Calculated properties

formula	space group	system	measured	theory	remark	result
AuF4Rb2	C2/c	-	-	r²SCAN	-	net magnetic moment μ 0.14 μ_B/atom
BaMn2SbAs	I4mm	-	-	r²SCAN	-	net magnetic moment μ 0.00 μ_B/atom
GaIr4Ni2W	P4/mmm	-	-	r²SCAN	-	ΔEf -0.28 eV atom⁻¹
BiO6SbSr2	P2_1/c	-	-	r²SCAN	-	calculated direct gap Eg^dir 3.28 eV
CdCl2	Pnnm	on the lattice of CaCl2	-	PBEsol	-	⟨dNN⟩ 2.672 angstrom
AlAs3In2	I-4m2	-	-	rSCAN	-	CBM effective mass 0.05 mₑ
K2CuBN2	I4/mmm	-	-	r²SCAN	-	elastic shear modulus 23 GPa; Young's modulus 62 GPa
Ag2O3P	P-31m	-	-	HSE06	-	calculated direct gap Eg^dir 3.54 eV
CuAu-ordered AlGaN2	-	-	-	PET-OMat-S (machine-learned potential)	-	lowest zone-center optical phonon frequency (negative if imaginary) 250.8 cm^-1; directionally averaged lattice thermal conductivity κL at 300 K 124.4 W/m·K; lattice thermal conductivity perpendicular to the c axis at 300 K 138.8 W/m·K; lattice thermal conductivity parallel to c (300 K) 95.50 W/m·K; κl,avg (300 K, no isotope scattering) 132.5 W/m·K
InNi4Y	F-43m	-	-	r²SCAN	-	V/N 14.2 Å^3/atom
Ba2O10U2Zr	I4/mmm	without spin polarization	-	r2SCAN+U	-	calculated direct gap Eg^dir 2.18 eV
B1 lithium bromide	-	-	band gap = 7.6 eV	GW (G₀W₀@PBE)	-	calculated Eg 7.11 eV
TlSe-type thallium indium disulfide	I4/mcm	-	-	r2SCAN+rVV10	-	mass per unit volume 6.29 g/cc; E_coh per atom 3.47 eV atom⁻¹
FeIr6Mn3	I4/mmm	-	-	r²SCAN	-	ΔEf -0.30 eV atom⁻¹
Zr5Ag4	I4/mmm	-	-	r²SCAN	-	solar absorptivity of a planar surface 42 %; plasmonic FOM (−Re ε/Im ε) at 633 nm 0.00; 633 nm reflectivity 55 %; visible light transmission (VLT) at 10 nm film thickness 20 %; ΔR between polarizations at 633 nm 1 points; mean interband contribution to Im ε between 800 and 2500 nm 28.0
TaAs2	C2/m	-	-	PET-OMAD-S (machine-learned potential)	-	compression modulus 135 GPa
Al12Mg16Zr	I-43m	-	-	r²SCAN	-	mass per unit volume 2.37 g/cc; E_compound − E_competing phases 29 meV per atom; E_coh per atom 2.69 eV atom⁻¹; N(EF) 0.47 per eV per atom
rhombohedral potassium niobium oxide	-	-	KNbO3 (P4mm): volume = 12.98 Å³/atom (diffraction)	RPBE	-	V/N 14.0 Å^3/atom
Li2NbO4Ta	P-6m2	-	-	r²SCAN	-	elastic shear modulus 90 GPa; Young's modulus 229 GPa
CH3O2N3S	P-1	-	-	r2SCAN+D4	-	mass per unit volume 1.80 g/cc; E_compound − E_competing phases 426 meV per atom
RhScZnZr	F-43m	-	-	PBEsol	-	mass per unit volume 7.29 g/cc; N(EF) 0.76 per eV per atom
BiTaO4	P-1	-	-	HSE06	without LO-TO splitting	highest phonon wavenumber at q = 0 (without LO–TO splitting) 929 cm^-1
AgBiCa	P6_3mc	-	-	r2SCAN+rVV10	-	net magnetic moment μ 0.00 μ_B/atom
CHf2O	R3m	-	-	PBEsol	-	calculated Eg 0.00 eV
RuS4Ta2	Pnnm	-	-	r²SCAN	-	elastic shear modulus 95 GPa; Young's modulus 234 GPa
zinc-blende aluminum arsenide	F-43m	(110) in-plane biaxial strain of -0.75%	-	PBEsol	-	lowest zone-center optical phonon frequency (negative if imaginary) 357.4 cm^-1
ZrMoN2	P-6m2	-	-	r²SCAN	-	C13 211.5 GPa; C33 432.6 GPa; C44 145.7 GPa; Drude ħω_p (rms average over x, y and z) 2.789 eV; in-plane Drude plasma frequency 3.008 eV; Drude plasma frequency for light polarized along c 2.289 eV
Ge2HoMo2Ru4	P4/mmm	-	-	PBE	-	mass per unit volume 10.19 g/cc; E_compound − E_competing phases 55 meV per atom; N(EF) 0.71 per eV per atom
HfN3Zr	C2/m	-	-	PBEsol, quasi-harmonic to first order	-	mean linear thermal expansivity at 300 K calculated with the PBEsol functional 7.3 ×10⁻⁶ K⁻¹; PBEsol mean coefficient of linear thermal expansion (CLTE) between 300 and 1000 K 8.4 ×10⁻⁶ K⁻¹; PBEsol Grüneisen parameter γ at 300 K 1.71
Tl2MoO4	C2	-	-	r²SCAN	-	pressure derivative of the average refractive index (dn/dP) 52.04 10⁻³ per GPa; max. stress optical coefficient (SOC) 60.26 per TPa; maximum acousto-optic figure of merit M2 for longitudinal waves 203.56 10⁻¹⁵ s³/kg; maximum Brillouin figure of merit n⁷p²/(ρv) 872.2 10⁻⁹ m² s/kg
AlBN2	Cm	+1% biaxial strain in the (001) plane, other dimensions held	-	LDA	-	E(ε) − E(0) 3.023 meV per atom; mean biaxial stress (tension positive) 5.424 GPa
NaCl-type potassium iodide	-	-	KI (Fm-3m): highest zone-centre phonon = 101 cm⁻¹ (film, far-infrared transmission)	PBEsol	without LO-TO splitting	highest phonon wavenumber at q = 0 (without LO–TO splitting) 99 cm^-1